Simulation summary

rVV10 predicts that Sn3S2Se2Te2 [P3m1] has a single-crystal elastic constant C33 of 32.55 GPa, a single-crystal elastic constant C44 of 7.43 GPa and a Poisson's ratio ν<sub>H</sub> in the Hill approximation of 0.338.
vdW-DF-C09 predicts that Cl<sub>6</sub>INa [No. 148] has a single-crystal elastic constant C33 of 38.72 GPa, a single-crystal elastic constant C44 of 11.67 GPa, a Poisson's ratio ν<sub>H</sub> in the Hill approximation of 0.312, an aggregate compressional wave velocity V<sub>P</sub> of 3.726 km/s, a polycrystalline shear wave velocity of 1.949 km/s and a Θ<sub>D</sub> (elastic) of 221.4 K.
PBE0 predicts that cubic KNbO<sub>3</sub> has a single-crystal elastic constant C33 of 438 GPa, a single-crystal elastic constant C44 of 106 GPa and a single-crystal elastic constant C66 of 106 GPa. In experiments on KNbO3 (Pm-3m), the C44 is 90 GPa (cubic perovskite).
r2SCAN meta-GGA predicts that the rubidium sodium copper phosphide RbNa<sub>2</sub>Cu<sub>3</sub>P<sub>2</sub> [No. 166] has a single-crystal elastic constant C33 of 46.46 GPa, a single-crystal elastic constant C44 of 32.16 GPa, a Poisson's ratio ν<sub>H</sub> in the Hill approximation of 0.242, an aggregate compressional wave velocity V<sub>P</sub> of 4.067 km/s, a polycrystalline shear wave velocity of 2.374 km/s and a Θ<sub>D</sub> (elastic) of 287.0 K.
rev-vdW-DF2 gives hauerite (MnS<sub>2</sub>) a single-crystal elastic constant C33 of 357 GPa, a single-crystal elastic constant C44 of 79.3 GPa and a single-crystal elastic constant C66 of 79.3 GPa.
PBE0 predicts that chalcopyrite As<sub>2</sub>CdSn [No. 122] has a single-crystal elastic constant C33 of 78.9 GPa, a single-crystal elastic constant C44 of 37.6 GPa and a single-crystal elastic constant C66 of 35.9 GPa.
PBEsol+D3(BJ) gives beta-cristobalite O<sub>2</sub>Si [No. 122] a single-crystal elastic constant C33 of 84.19 GPa, a single-crystal elastic constant C44 of 21.86 GPa, a Poisson's ratio ν<sub>H</sub> in the Hill approximation of 0.078, an aggregate compressional wave velocity V<sub>P</sub> of 5.175 km/s, a polycrystalline shear wave velocity of 3.500 km/s and a Θ<sub>D</sub> (elastic) of 467.4 K. As measured, O2Si (P3121) has a transverse speed of sound of 4.09 km/s (295 K, Voigt-Reuss-Hill average of measured elastic constants). As measured, O2Si (amorphous) has a Poisson's ratio of 0.17, a longitudinal speed of sound of 5968 m/s, or 5.968 km/s (293 K, fused silica) and a Debye temperature of 494 K (from elastic constants, Spectrosil fused silica, sound velocities).